Calculated properties

We ran DFT-HSE06 on ordered Na<sub>0.5</sub>Li<sub>0.5</sub>BaBr<sub>3</sub> [#14] and found that its calculated electronic band gap is 5.9 eV.
We ran DFT-PBEsol on Sn5Si2C [Cmm2] and found that its calculated electronic band gap is 0.0 eV.
We ran DFT-r2SCAN on L12 Pt<sub>3</sub>Pb and found that its calculated electronic band gap is 0.0 eV.
We ran DFT-HSE06 on Cu6 Gd1 Na1 O8 [#200] and found that its calculated electronic band gap is 2.3 eV.
We ran DFT-HSE06 on Fe1 Ni3 Zn1 [#12] and found that its calculated electronic band gap is 0.0 eV.
We ran r²SCAN+rVV10 on Np1 Pb2 Te6 Tl3 [#12] and found that its calculated electronic band gap is 0.0 eV.
We ran r²SCAN+rVV10 on Bi2 Ca1 Ir1 [#129] and found that its calculated electronic band gap is 0.0 eV.
When As1 Cd1 Ga1 Se1 [#160] (in the unit cell of CdGaAsS) is calculated with GW (G₀W₀@r²SCAN), the calculated electronic band gap is 1.6 eV.
We ran DFT-r2SCAN on Fe6 Ge6 Mn1 [#191] (uniaxial strain ε = +2% along [11-20]) and found that its calculated electronic band gap is 0.0 eV.
We ran DFT-HSE06 on ZrS2 [Fd-3m] and found that its calculated electronic band gap is 1.2 eV. Measurements on ZrS2 (phase not stated) find a band gap of 1.7 eV (bulk).
When defect chalcopyrite CoGa<sub>2</sub>S<sub>4</sub> is calculated with DFT-HSE06, the calculated electronic band gap is 3.2 eV.
We ran LC-ωPBE on Ge1 Hg2 Te4 [#42] and found that its calculated electronic band gap is 5.4 eV. In the lab, Ge1 Hg2 Te4 (I-4) shows a band gap of 0.4 eV (polycrystal, Goldsmid-Sharp estimate from the measured Seebeck maximum).
When tetragonal CHN [#107] (at a pressure of 1 GPa) is calculated with HLE17, the calculated electronic band gap is 7.3 eV.
We ran r²SCAN+SOC on Cs1 Ge1 Rb1 S4 Th1 [#10] and found that its calculated electronic band gap is 2.0 eV.
We ran HSE06+D3 on bromoform (CHBr<sub>3</sub>) [#173] (at a pressure of 3 GPa) and found that its calculated electronic band gap is 4.8 eV.
We ran DFT-r2SCAN on LaMg2Zn4 [I4/mmm] and found that its calculated electronic band gap is 0.0 eV.
When ScNb3O6 [P6322] is calculated with r²SCAN0, the calculated electronic band gap is 2.8 eV.
When Br6 Ga1 K3 Na2 [#12] is calculated with DFT-HSE06, the calculated electronic band gap is 4.2 eV.
When ordered Sr<sub>0.5</sub>Ca<sub>0.5</sub>P [#189] is calculated with DFT-HSE06, the calculated electronic band gap is 1.1 eV.
When Ag1 Au3 Ta6 [#38] is calculated with HSEsol+SOC, the calculated electronic band gap is 0.0 eV.
When VC [Cmcm] is calculated with HSEsol, the calculated electronic band gap is 0.0 eV. Measurements on VC (NaCl type, Fm-3m) find a band gap of 0 eV (a metal, no gap).
We ran r²SCAN0 on Al1 As3 B1 Ga1 [#156] and found that its calculated electronic band gap is 1.9 eV.
When Ag2IrCl6 [R-3] is calculated with HSE06+D3(BJ), the calculated electronic band gap is 0.0 eV.
When Ba4 Bi3 Li1 O12 [#229] (uniaxial strain ε = -1% along [111]) is calculated with PBEsol+D3(BJ), the calculated electronic band gap is 0.4 eV.